Computed values

Compound	Space group	Case	Theory	Remark	Result	observed
Cu2ZnSiS4	Pc	+2.4% biaxial strain in the (100) plane, other dimensions held	DD-r²SCANH	-	computed bandgap energy 3.04 eV	unstrained Cu2ZnSiS4 (wurtz-stannite, Pmn21): band gap 2.97 eV (300 K, indirect)
ordered Hf0.5Zr0.5O2	Pc	silicon-vacancy pair (Si_Hf–V_Hf), atomically ordered alloy	DFT (r2SCAN)	the host may rearrange around Si_Hf–v_Hf(-1)	metastable trap level E_t − E_v (2−/1−) 1.06 eV	-
Au4Cu	I4/mmm	-	DFT (r2SCAN)	-	density of states at the Fermi level with spin-orbit coupling 0.28 per eV per atom	-
RhVHf2	P4/mmm	-	DFT (r2SCAN)	-	computed bandgap energy 0.00 eV	-
CrMo2S2Se4	P3m1	-	r²SCAN+rVV10	not the ground state; doubtful	formation energy from the elements -0.70 eV/atom	-
ZnTe	R3m	-	DFT (r2SCAN)	-	average volume per atom 28.6 Å^3/atom	ZnTe (F-43m): volume 28.08 Å³/atom (diffraction)
Cu2LiGe	Fm-3m	-	DFT (r2SCAN)	-	elastic constant C11 123 GPa; elastic constant C12 92.6 GPa; elastic constant C44 88.5 GPa	-
AuPd4La	F-43m	-	DFT (r2SCAN)	-	average volume per atom 18.3 Å^3/atom	-